{"compound": "NaI", "space_group": "Fm-3m", "method": "GGA-PBE", "arithmetic mean of the Voigt and Reuss shear moduli [GPa]": 8.31, "E_VRH [GPa]": 21.07, "C11 [GPa]": 29.48, "C12 [GPa]": 7.88, "C44 [GPa]": 6.97, "Poisson's ratio (Hill)": 0.267, "experiment": "shear modulus = 8.4 GPa, Young's modulus = 22 GPa, C11 = 30.2 GPa (rocksalt), C12 = 9.12 GPa (300 K), C44 = 7.4 GPa (295 K), Poisson's ratio = 0.27 (cubic, 293 K, polycrystal average from single-crystal data)"}
{"compound": "NiAs-type SnAu", "system": "biaxially strained by -1.6% in the (11-20) plane", "method": "PET-MAD-S 1.6 (machine-learned potential)", "energy relative to the unstrained structure [meV/atom]": 3.551, "average in-plane stress (tensile positive) [GPa]": -1.571}
{"compound": "MoPb2O5", "space_group": "C2/m", "system": "compare: mixture", "method": "GGA-PBEsol", "GGA-PBEsol atomic volume [Å³/atom]": 17.26, "PBEsol formation enthalpy ΔHf at 0 K [eV/atom]": -1.661, "experiment": "volume = 16.98 Å³/atom (diffraction), formation enthalpy = -1.651 eV/atom (298.15 K, solution calorimetry)"}
{"compound": "Ti3V3Ge2B", "space_group": "P-62m", "method": "r²SCAN", "ρ_calc [g/cm³]": 6.00, "decomposition energy ΔEd (compound minus competing phases) [meV/atom]": 41, "energy of cohesion [eV/atom]": 5.29, "density of states at the Fermi energy [per eV per atom]": 0.56}
{"compound": "Ti2ZrGeO8", "space_group": "P2", "system": "-1.5% strain applied along the [010] axis", "method": "GGA-PBEsol", "remark": "doubtful", "reciprocal of the direction-averaged inverse hole effective mass [m_e]": 4.088}
{"compound": "Li2PdO2", "space_group": "Immm", "method": "MACE-MPA-0 (machine-learned potential)", "mean atomic volume [Å³/atom]": 10.8, "experiment": "volume = 10.41 Å³/atom (diffraction)"}
{"compound": "K3BAs2", "space_group": "Immm", "method": "r²SCAN", "formation energy per atom [eV/atom]": -0.49}
{"compound": "fluorite-type SrCl2", "space_group": "Fm-3m", "system": "+3% biaxial strain in the (001) plane, other dimensions held", "method": "PET-OMat-S (machine-learned potential)", "minimum optical phonon frequency ω_min at the Γ point (imaginary modes negative) [cm^-1]": 104.2}